Within r²SCAN with HSE06 band edges, Mg vacancy in MgZn2O3 in Imm2 (remark: further charges may be stable) is found to have a (−1/−2) thermodynamic transition level above the valence band edge of 2.17 eV and a (−1/−2) thermodynamic transition level below the conduction band edge of 1.04 eV. Within r²SCAN, Sr2CaAg6 in P6/mmm is found to have a real part ε_1 of the complex permittivity for 633 nm light of -10 and an imaginary relative permittivity (2nk) at 633 nm of 12. monoclinic BiSeI (bismuth selenoiodide) in P2_1/m, #11 was studied in TASK, where its electron band mass equals 0.33 mₑ. rhombohedral Co2AgCu(11-20) in R3m, #160 (d_slab = 5.2 Å) was studied in GGA-PBEsol, where its magnetization M equals 0.9 μB/atom. orthorhombic FePd4Pt3 in Pmmn, #59 was studied in r²SCAN, where its ⟨q_Bader⟩(Fe) equals 0.98 e, its ⟨q_Bader⟩(Pd) equals -0.04 e and its ⟨q_Bader⟩(Pt) equals -0.28 e. rhombohedral KCuF6 in R-3m, #166 was studied in r²SCAN, where its zz component of the K electric-field-gradient tensor in its principal axis system equals 1.23 ×10²¹ V/m², its η_Q(K) equals 0.00, its magnitude of the K quadrupole coupling constant equals 1.80 MHz, its highest K NQR frequency equals 0.900 MHz, its zz component of the Cu electric-field-gradient tensor in its principal axis system equals 0.147 ×10²¹ V/m² and its η_Q(Cu) equals 0.00. Within r²SCAN, SrRhGe3 in I4mm is found to have a Fermi-level density of states of 0.33 per eV per atom. Within G0W0 with the Bethe-Salpeter equation (from r²SCAN), rhombohedral LiMgHfNbO6 in R3, #146 (remark: estimated for the indirect exciton, with the direct one at 4.93 eV) is found to have a calculated G0W0+BSE optical gap of 4.82 eV. Within r²SCAN, orthorhombic ScTaNi2Pt4 in Pmm2, #25 (remark: metallic, and in good metals electrons carry most of the heat) is found to have a B/G of 2.67, a speed of sound (longitudinal) of 4.55 km/s, a transverse wave speed c_T of 2.27 km/s, a Debye velocity of 2.55 km/s, a Debye temperature θ_D of 310 K and a lower limit of lattice thermal conductivity of 0.84 W/m·K. monoclinic SrSbO2F in P2_1/m, #11 was studied in r²SCAN, where its B/G equals 2.10, its speed of sound (longitudinal) equals 3.61 km/s, its transverse wave speed c_T equals 1.95 km/s, its Debye velocity equals 2.18 km/s, its Debye temperature θ_D equals 243 K and its lower limit of lattice thermal conductivity equals 0.59 W/m·K. Heusler ScAu2Al was studied in r²SCAN, where its ħω_p equals 6.3 eV, its RMS Fermi speed equals 0.75 ×10⁶ m/s, its ħω_ln equals 4.6 meV, its Allen–Dynes root-mean-square phonon frequency ω_2 equals 9.4 meV, its Eliashberg function moment 2∫ω α²F(ω) dω equals 120 meV² and its λ-weighted median phonon energy equals 3.6 meV. Within r²SCAN, tetragonal GaAlTeO6 in P4_2nm, #102 is found to have a zz component of the Ga electric-field-gradient tensor in its principal axis system of -1.79 ×10²¹ V/m², a η_Q(Ga) of 0.99, a magnitude of the Ga quadrupole coupling constant of 7.39 MHz, a highest Ga NQR frequency of 4.26 MHz, a zz component of the Al electric-field-gradient tensor in its principal axis system of -0.69 ×10²¹ V/m² and a η_Q(Al) of 0.01. Within r²SCAN-L, tetragonal AgAlTe2 (silver aluminium telluride) in I-42d, #122 (+3% biaxial strain in (100), no Poisson relaxation) is found to have an electron band mass of 0.13 mₑ. In experiments on Cu2O(SeO3) (P213), the saturation moment per atom is 0.1429 μB (single crystal, 2 K, SQUID magnetometry). Within r²SCAN+U, copper oxyselenite-II is found to have a magnetization M of 0.0 μB/atom. monoclinic SrCoSb2S5 in P2_1/c, #14 was studied in r²SCAN, where its average volume per atom equals 26 Å^3/atom. tetragonal KRh2As2 in I4/mmm, #139 was studied in r²SCAN, where its K c-axis RMS displacement at 298 K equals 0.137 Å, its root-mean-square displacement of potassium perpendicular to the c axis at 298 K equals 0.134 Å, its Rh c-axis RMS displacement at 298 K equals 0.110 Å, its root-mean-square displacement of rhodium perpendicular to the c axis at 298 K equals 0.070 Å, its As c-axis RMS displacement at 298 K equals 0.098 Å and its root-mean-square displacement of arsenic perpendicular to the c axis at 298 K equals 0.086 Å. Within optB88-vdW, tetragonal Mn3PtN in P-4m2, #115 is found to have a magnetization M of 0.0 μB/atom. The 237Np Mössbauer spectrum of SrBiNpO6 in P-31c was studied in r²SCAN, where its Np IS vs. NpAl2 equals -82 mm/s, its Mössbauer quadrupole coupling of neptunium equals 47.81 mm/s, its zz component of the Np electric-field-gradient tensor in its principal axis system equals 24.4 ×10²¹ V/m² and its η_Q(Np) equals 0.00. Sr2RhPd4Sn3 in P-4m2 was studied in r²SCAN, where its width of the hyperbolic frequency range equals 0.00 eV and its mean imaginary dielectric constant ε₂ due to interband transitions at wavelengths of 800 to 2500 nm equals 30. monoclinic K2MnSb2Se6 in C2/m, #12 was studied in r²SCAN+rVV10, where its average volume per atom equals 29 Å^3/atom. monoclinic RbInSb4 in C2, #5 was studied in r²SCAN+rVV10, where its density equals 5.00 g/cc, its energy relative to competing phases equals 42 meV/atom and its crystal binding energy relative to isolated atoms equals 2.70 eV atom⁻¹. Within GGA-PBEsol, trigonal ZrSn2O6 in P-31m, #162 is found to have a static dielectric constant ε_0 of 19. hexagonal europium sesquioxide (absolute temperature 300 K) was studied in r²SCAN, where its ω at 50% κ_ph accumulation equals 63 1/cm and its ω at 90% κ_ph accumulation equals 197 1/cm. rhombohedral LaYMg2Ni8 in R3m, #160 was studied in r²SCAN (remark: metallic, and in good metals electrons carry most of the heat), where its B/G equals 2.28, its speed of sound (longitudinal) equals 5.26 km/s, its transverse wave speed c_T equals 2.77 km/s, its Debye velocity equals 3.09 km/s, its Debye temperature θ_D equals 379 K and its lower limit of lattice thermal conductivity equals 1.0 W/m·K. Within HSE, LaAgTa2O7 in Imma is found to have a calculated band gap of 2.9 eV. Within r²SCAN, monoclinic Ca5As4P4(010) in C2/m, #12 (top layer Ca, then CaAs2) is found to have an out-of-plane displacement of outer calcium atoms (positive away from the slab centre) of -0.20 Å. Within r²SCAN, a hole trapped by its own lattice distortion in tetragonal LiCuO in I4/mmm, #139 (remark: no self-trapped carrier was found) is found to have an energy gain of the trapped state over the delocalized state of 0.00 eV. monoclinic ZnScVO4 in C2/m, #12 was studied in r²SCAN+U, where its magnetization M equals 0.0 μB/atom. Experiment gives Cr3S4 (brezinaite, C2/m) a density of 4.12 g/cm³ (X-ray density). Within r²SCAN, tetragonal Cr3S4 in I4_1/amd, #141 is found to have a density of 3.78 g/cc, an energy relative to competing phases of 21 meV/atom, a crystal binding energy relative to isolated atoms of 4.18 eV atom⁻¹ and a DOS at the Fermi level of 0.11 per eV per atom. Within r²SCAN, orthorhombic ZrNi6Ga6 in Immm, #71 is found to have a saturation magnetization of 0.068 T and a spin polarization at E_F of 28 %. Within HSE06+BSE, CaSF6 in C2/m is found to have a binding energy E_bind of the lowest momentum-direct exciton of 1.704 eV, a lowest bright exciton energy of 3.692 eV, a strong-absorption onset (α = 10 μm⁻¹) of 3.547 eV, a spectral reflectance at 589 nm of 7.248 % and an optical constant n at 589 nm of 1.737. Within r²SCAN, for the best-conducting or the mean polarisation, B2 NiGa in Pm-3m (wavelength: 633, thickness: 10) (remark: above a zero of ε1 at 1.81 eV that is too damped to count) is found to have a lowest plasmon energy ħω_p (highest-conductivity or averaged polarization) of 17.89 eV.